Computed values

Zr2RuZn in #123 by DFT (PBEsol) (remark: without LO-TO splitting) -> top zone-centre optical mode 227 cm^-1
Zr2CoNi in #11, -0.5% biaxial strain parallel to (001) by EAM (force field) (remark: doubtful: it relaxed to a cell whose proportions differ from the given one's by over 8%; without LO-TO splitting) -> top zone-centre optical mode 280 cm^-1
VS2 in Fmm2 by r²SCAN+rVV10 (remark: has imaginary modes; without LO-TO splitting) -> top zone-centre optical mode 444 cm^-1 [measured: VS2 (P-3m1): highest zone-centre phonon 390 cm⁻¹ (powder, 5 K, far-infrared absorption in a CsI pellet)]
TaW3 in #123 by HSE06 hybrid DFT (remark: without LO-TO splitting) -> top zone-centre optical mode 223 cm^-1
normal spinel magnesium orthotitanate by r2SCAN meta-GGA (remark: without LO-TO splitting) -> top zone-centre optical mode 781 cm^-1 [measured: Mg2TiO4 (alloy, Fd-3m): highest zone-centre phonon 728 cm⁻¹ (Raman spectroscopy)]
CuBSeS in #9 by r2SCAN meta-GGA (remark: without LO-TO splitting) -> top zone-centre optical mode 630 cm^-1
ZrAg5 in #65 by PET-OMat-S (machine-learned potential) (remark: without LO-TO splitting) -> top zone-centre optical mode 165 cm^-1
CsHIF7 in #2 by r2SCAN meta-GGA (remark: without LO-TO splitting) -> top zone-centre optical mode 2628 cm^-1
CaNi2Sb2 in #12 by PET-OMat-S (machine-learned potential) (remark: without LO-TO splitting) -> top zone-centre optical mode 243 cm^-1
BaSi2 in P4332 by DFT-LDA (remark: without LO-TO splitting) -> top zone-centre optical mode 372 cm^-1 [measured: BaSi2 (orthorhombic, Pnma): highest zone-centre phonon 486 cm⁻¹ (film, Raman microscopy)]
BaSrS2 in #129 by r²SCAN+rVV10 (remark: without LO-TO splitting) -> top zone-centre optical mode 249 cm^-1
Ba3CrO6 in #36 by r2SCAN meta-GGA (remark: without LO-TO splitting) -> top zone-centre optical mode 917 cm^-1